{"compound": "InAl3N3As", "space_group": "Pm", "method": "r2SCAN meta-GGA", "atomic volume [A^3/atom]": 14}
{"compound": "ordered SrZn2In1.5Al0.5", "space_group": "P-4m2", "method": "r2SCAN meta-GGA", "Zn 3d electron count per atom (filled states)": 10, "centroid of the occupied Zn 3d PDOS (EF = 0) [eV]": -7.46, "In 5s electron count per atom (filled states)": 1.5, "centroid of the occupied In 5s PDOS (EF = 0) [eV]": -5.68, "In 5p electron count per atom (filled states)": 3.2, "centroid of the occupied In 5p PDOS (EF = 0) [eV]": -2.27}
{"compound": "ordered TaW0.5Mo1.5", "space_group": "Cmmm", "method": "r2SCAN meta-GGA", "minimum tungsten–molybdenum bond distance d_min [angstrom]": 2.74, "minimum tantalum–molybdenum bond distance d_min [angstrom]": 2.76}
{"compound": "B6O", "space_group": "R-3m", "method": "SCAN", "bulk modulus K [GPa]": 241, "experimental value": "bulk modulus 230 GPa (polycrystal)"}
{"compound": "lanthanum gallium americium oxide (La3Ga4AmO12)", "space_group": "Pm", "method": "r2SCAN meta-GGA", "energy above the hull (EAH) [meV/atom]": 13, "E_coh [eV/atom]": 5.86, "D_calc [g/cc]": 7.99, "formation enthalpy with spin-orbit coupling [eV/atom]": -2.891}
{"compound": "Tb4N2Se3", "space_group": "C2/m", "method": "r2SCAN meta-GGA", "F_vib including zero-point energy at 50 K [meV/atom]": 38, "F_vib including zero-point energy at 100 K [meV/atom]": 34, "F_vib including zero-point energy at 200 K [meV/atom]": 14, "F_vib including zero-point energy at 298 K [meV/atom]": -15, "F_vib including zero-point energy at 600 K [meV/atom]": -146, "F_vib including zero-point energy at 1000 K [meV/atom]": -378}
{"compound": "HgGaSBr", "space_group": "P3m1", "method": "r2SCAN+rVV10", "energy above the hull (EAH) [meV/atom]": 64, "E_coh [eV/atom]": 2.68, "D_calc [g/cc]": 5.97, "formation enthalpy with spin-orbit coupling [eV/atom]": -0.574}
{"compound": "Ba3Al(BO3)3", "space_group": "R-3", "method": "HSE06 hybrid DFT", "calculated Eg^dir [eV]": 6.48, "bandgap calculated with spin–orbit coupling (SOC) [eV]": 6.32}